Calculated properties

r²SCAN+rVV10 run on YGaSnBr6 (space group P42nm) finished: E_hull = 78 meV atom⁻¹, cohesive energy = 3.48 eV atom⁻¹, crystal density = 4.02 g cm⁻³, formation enthalpy with spin-orbit coupling = -1.280 eV atom⁻¹
r2SCAN run on La4O4SeS2 (space group Amm2), (013) surface finished: surface energy σ = 0.75 J/m^2
r2SCAN run on AlCu2TeSe2 (space group #36) finished: cell volume per atom = 22.9 Å³/atom
HSE06+D3 run on 3R-gallium selenide finished: theoretical electronic band gap = 1.74 eV; vs experiment: band gap 2.1 eV (Photoluminescence)
r2SCAN run on AgBa2TeO6 (space group #225) finished: on-site magnetic moment m_Ag = 0.12 μB
r²SCAN+rVV10 run on cubic CoSi(100) on a cubic PbS(100) substrate finished: shortest interatomic distance across the interface = 2.30 Å
r2SCAN run on Sc3LaSe6 (space group #11) finished: EFG tensor eigenvalue Vzz for La = -2.97 ×10²¹ V/m², quadrupole asymmetry parameter for lanthanum = 0.41, absolute value of eQV_zz/h at the lanthanum nucleus = 14.8 MHz, highest NQR transition frequency for La = 3.12 MHz
r²SCAN+SOC run on MgCuNaS2 (space group #13) finished: spin splitting of the valence band = 0.00 meV, valence-band spin-splitting constant = 0.00 eV Å, energy separation of the spin-split conduction bands = 0.00 meV, spin-splitting coefficient α for conduction electrons = 0.00 eV Å
r2SCAN run on magnesium selenate (space group #63) finished: static dielectric constant κ = 6.8
r2SCAN run on MgAg2GeS4 (space group #7), temperature: 300 finished: lattice thermal conductivity along the most conductive direction at 300 K (BTE, r2SCAN) = 0.64 W/m-K, isotope-pure κph at T = 300 K, averaged over directions (BTE, r2SCAN) = 0.59 W/m-K, r2SCAN BTE 4ph share of heat-carrying phonon scattering at T = 300 K = 25.8 %, r2SCAN BTE mean free path Λ50 at 50% thermal conductivity accumulation at 300 K = 16.8 nm, r2SCAN phonon thermal conductivity in the a direction at 300 K from Boltzmann transport theory = 0.63 W/m-K, lattice thermal conductivity along the b axis at 300 K (BTE, r2SCAN) = 0.54 W/m-K
r²SCAN+U run on ZnNiGeO4 (space group P4122) finished: total magnetic moment per atom = 0.00 μB per atom
r²SCAN with HSE06 band edges run on CrVO4-type indium vanadate, magnesium atom occupying an indium lattice site (Mg_{In}), at the allowed chemical potentials that minimize its formation energy finished: ΔEf(q = +1) with the Fermi energy at the VBM = 1.87 eV, ΔEf(q = 0) with the Fermi energy at the VBM = 2.09 eV, ΔEf(q = -1) with the Fermi energy at the VBM = 3.00 eV